Ga2Sr2S5 (space group P-3m1) | rev-vdW-DF2 | volume 24.7 Å³ per atom [experiment: Ga2Sr2S5 (Pbca): volume = 23.40 Å³/atom (diffraction)]
In2Ba3As2P2 (space group Cm), -0.75% biaxial strain in the (001) plane | DFT-HSE06 | volume 30.6 Å³ per atom
In9Pd2Mg3 (space group Immm) | DFT-r2SCAN | volume 22.8 Å³ per atom
Ga3Pd9Ca2 (space group C2/c) | DFT-r2SCAN | volume 16.6 Å³ per atom
CuPt3Co3 (space group Cm) | PET-OMat-S (machine-learned potential) | volume 13.3 Å³ per atom
potassium niobate (space group R-3) | DFT-r2SCAN | volume 15.2 Å³ per atom [experiment: KNbO3 (P4mm): volume = 12.98 Å³/atom (diffraction)]
KV2S3 (space group Cmcm) | DFT-r2SCAN | volume 21.4 Å³ per atom
BiZr4As2P (space group P-6m2) | DFT-r2SCAN | volume 21.4 Å³ per atom
Ba2ZnB6O12 (space group P-1) | DFT-r2SCAN | volume 12.4 Å³ per atom [experiment: volume = 12.31 Å³/atom (diffraction)]
MgBaSb (space group I4/mmm) | DFT-HSE06 | volume 32.8 Å³ per atom
Ti5Nb (space group P-62m) | r²SCAN+rVV10 | volume 17.4 Å³ per atom
Ag2Mg5Sr (space group Immm) | DFT-r2SCAN | volume 24.5 Å³ per atom
chalcostibite copper antimony disulfide | DFT-PBEsol | volume 20.0 Å³ per atom [experiment: volume = 20.70 Å³/atom (diffraction)]
cesium hydroxide (space group Pnma) | DFT-r2SCAN | volume 18.6 Å³ per atom
Al2TeSe4 (space group I4/m) | DFT-r2SCAN | volume 26.9 Å³ per atom
Ti2SiN4 (space group P-42m) | DFT-r2SCAN | volume 12.2 Å³ per atom